crystal	space group	system	theory	result	experimental value
AlB2-type ZrB2	P6/mmm	-	PET-OMAD-S (machine-learned potential)	mean coefficient of linear thermal expansion at T = 300 K 6.018 ppm/°C; Grüneisen parameter at 300 K 1.452; isobaric heat capacity Cp at T = 300 K 50.22 J/(mol K); third-law entropy at 298.15 K 38.19 J/(mol K)	linear thermal expansion coefficient 5.69 10⁻⁶/K (298 to 773 K), heat capacity 48.24 J/(mol K) (298.15 K, adiabatic calorimetry), standard entropy 35.9 J/(mol K) (298 K)
fluorite-type HgF2	-	-	DFT-PBEsol	mean coefficient of linear thermal expansion at T = 300 K 21.57 ppm/°C; Grüneisen parameter at 300 K 2.470; isobaric heat capacity Cp at T = 300 K 72.45 J/(mol K); third-law entropy at 298.15 K 100.23 J/(mol K)	-
layered LiCoO2	R-3m, No. 166	element: Li	PBEsol, harmonic	top-to-bottom frequency ratio of the lowest-lying gap in the PBEsol phonon spectrum (1 when there is no gap) 1; phonon zero-point energy (ZPE) with the PBEsol functional 76.3 meV/atom; phonon entropy at 298 K calculated with the PBEsol functional 54.0 J/(mol K); vibrational heat capacity at 298 K from PBEsol harmonic phonon calculations 72.0 J/(mol K); average Li vibrational frequency (PBEsol) 339 1/cm; Li RMS thermal displacement per Cartesian direction at 298 K from PBEsol 0.111 Å	standard entropy 52.44 J/(mol K) (298.15 K, adiabatic calorimetry), heat capacity 71.56 J/(mol K) (298.15 K, adiabatic calorimetry)
RuCu2Al	F-43m, No. 216	-	DFT-PBEsol	frequency of the lowest Γ-point optical mode (negative values denote imaginary frequencies) 176.3 1/cm; mean coefficient of linear thermal expansion at T = 300 K 10.44 ppm/°C; Grüneisen parameter at 300 K 1.944; isobaric heat capacity Cp at T = 300 K 94.28 J/(mol K); third-law entropy at 298.15 K 118.92 J/(mol K)	-
B27 TiSi	-	-	DFT-PBEsol	frequency of the lowest Γ-point optical mode (negative values denote imaginary frequencies) 170.4 1/cm; mean coefficient of linear thermal expansion at T = 300 K 7.671 ppm/°C; Grüneisen parameter at 300 K 1.474; isobaric heat capacity Cp at T = 300 K 42.72 J/(mol K); third-law entropy at 298.15 K 39.80 J/(mol K)	linear thermal expansion coefficient 8.8 10⁻⁶/K (293 to 643 K), heat capacity 45.4 J/(mol K) (298 K), standard entropy 49 J/(mol K) (orthorhombic, 298 K)
KF3	Pnnm, No. 58	temperature: 300	PET-OMAD, anharmonic (SCPH), at 300 K (on a structure that the potential relaxed and DFT didn't)	S_vib (300 K, SCPH, MLIP) 137.2 J/(mol K)	-
ScTi2B6	P6/mmm, No. 191	-	r²SCAN, quasi-harmonic to first order, at constant pressure	heat capacity at constant pressure at 300 K (r2SCAN) 137.7 J/(mol K)	-
LiCaP	F-43m, No. 216	-	a learned potential, harmonic, at constant volume, on a structure that the potential relaxed and DFT didn't	harmonic vibrational heat capacity at T = 298 K using a machine-learning force field (MLFF) 66.9 J/(mol K)	-